Simulation summary

formula, space group, system, functional, Sommerfeld coefficient γ [mJ/(mol K²)], measured
VHfSe₃Te, "P3m1, No. 156", on the lattice of HfTaSe3Te, PBEsol+DMFT, 35.010, -
2H-NbSe₂, -, -, PBEsol+DMFT, 8.388, "Sommerfeld coefficient = 19.08 mJ/(mol K²) (from 0.6 to 10 K, by relaxation calorimetry, on a single crystal)"
Ni₅GeAs₂, "Immm, No. 71", "(0 0 1)-oriented surface, 5.6 Å film", PBEsol+DMFT, 31.800, -
Co₃Si, "Pmmn, No. 59", -, PBEsol+DMFT, 34.600, -